Crystal & Space group & Case & Method & Remark & Result & experimental value \\
\hline
a-Ge0.75Nb0.18Bi0.07O2.055 & - & - & r2SCAN+rVV10 & a learned potential made the glass; the cells have voids; this method failed its lab check; its conductivities tend to be low & Allen-Feldman thermal conductivity at 600 K 0.595 W/m·K & - \\
CrTa3(PO4)6 & R3 & - & r2SCAN+U and HSE06 & - & C15 -0.5 GPa & - \\
orthorhombic ordered Mg0.5Zn0.5Se & Pmn2_1, orthorhombic & Se vacancy, Wyckoff position 2a at (0, 0.38, 0.26), chemical potentials most favourable to the defect & r2SCAN+rVV10 with HSE06 band edges & further charges may be stable & E_form (EF at midgap) 2.31 eV & - \\
trigonal NiAuSn2 & P-3m1, trigonal & - & r2SCAN & - & Ni 3d PDOS at EF (states/eV/Ni atom) 0.67; Au 5d PDOS at EF (states/eV/Au atom) 0.15; Sn 5s PDOS at EF (states/eV/Sn atom) 0.067; Sn 5p PDOS at EF (states/eV/Sn atom) 0.40 & - \\
(11-21)-oriented hexagonal SrAu5 surface & P6/mmm, hexagonal & top layer SrAu4, then Au & r2SCAN & - & E_vac − EF 4.0 eV & - \\
Ba3La2UAs6 & C2/m & - & r2SCAN+rVV10 & - & energy above the convex hull 41 meV per atom; cohesion energy 4.71 eV atom⁻¹; theoretical density 6.08 g/cc; heat of formation with spin-orbit effects included -1.441 eV atom⁻¹ & - \\
monoclinic Ba2NdMoO6 & C2/m, monoclinic & - & r2SCAN+U & 4f levels left out & energy above the convex hull 4 meV per atom; theoretical density 6.47 g/cc; net non-4f magnetic moment 0.00 μB per formula unit & - \\
rhombohedral Sr2RhPdAl6 & R-3m, rhombohedral & - & r2SCAN & - & zz component of the Pd electric-field-gradient tensor in its principal axis system 3.85 ×10²¹ V/m²; η of the EFG at Pd 0.00; magnitude of the Pd quadrupole coupling constant 61.5 MHz; highest Pd NQR frequency 18.4 MHz; zz component of the Al electric-field-gradient tensor in its principal axis system -3.67 ×10²¹ V/m²; η of the EFG at Al 0.30 & - \\
La3Au4In4 & Immm & - & r2SCAN & - & La 5d PDOS at EF (states/eV/La atom) 1.11; La 4f PDOS at EF (states/eV/La atom) 0.13; Au 5d PDOS at EF (states/eV/Au atom) 0.070; In 5s PDOS at EF (states/eV/In atom) 0.041; In 5p PDOS at EF (states/eV/In atom) 0.46 & - \\
monoclinic TaVS4 & C2/m, monoclinic & - & rVV10 & - & mean distance d_avg of the 6 nearest atoms from the Ta site 2.475 Å & - \\
CoNi & Pm-3m & - & r2SCAN & - & electronic density of states near the Fermi level (within about 0.2 eV) 1.118 states/eV per atom; average Fermi velocity 3.715 10⁵ m/s; degree of spin polarisation around EF -74.13 %; max. atomic spin moment ms 2.017 Bohr magnetons & CoNi (alloy, Fm-3m): ordered moment 1.8 μB (for Co, neutron diffuse scattering) \\
Nb2NiSe4S2 & C2/m & - & r2SCAN+rVV10 & - & C46 -5.3 GPa & - \\
orthorhombic Al2GeO4F2 & Pnma, orthorhombic & 600 K & r2SCAN & - & phonon thermal conductivity (κph) 9.5 W/m·K; κL (isotopically pure) 9.6 W/m·K; lattice thermal conductivity including grain-boundary scattering (100 nm grains) 6.7 W/m·K; lattice thermal diffusivity 2.6 mm²/s; constant-volume volumetric heat capacity ρc_v 3.65 MJ/(m³ K); mode-heat-capacity-weighted average anharmonic linewidth as a percentage of frequency 1.7 & - \\
rhombohedral ordered AlAs0.2Sb0.8 & R3m, rhombohedral & - & PBEsol & - & lowest zone-center optical phonon frequency (negative if imaginary) 37.38 cm^-1 & - \\
CsLiSO4 & Pnma & - & HSE06 & - & high-frequency dielectric constant ε∞ 2.29; refractive index n 1.51; birefringence 0.005; R (below Eg) 0.042; high-frequency polarizability α∞ 8.13 Å³ per formula unit & - \\
rock-salt lanthanum monoantimonide & Fm-3m, cubic & - & r2SCAN+D3 & - & calculated band-gap energy 0.0 eV & band gap 0 eV (NaCl type, a metal, no gap) \\